Measured properties

| formula | conventional cell volume [Å³], experimental |
|---|---|
| Ge3Ru2 (P-4c2, Z = 4, diffraction) | 295 |
| GdAs (Fm-3m, Z = 4) | 201 |
| Zr3Cu4Si6 (I4/mmm, 26 atoms per cell, diffraction) | 394 |
| Gd (9R, R-3m, hexagonal axes, 9 atoms per cell, 298 K) | 294 |